Laboratory data

Measurements on MnSe2O5 (Pbcn, 32 atoms per cell, diffraction) yield a cell volume of 454.6 Å³.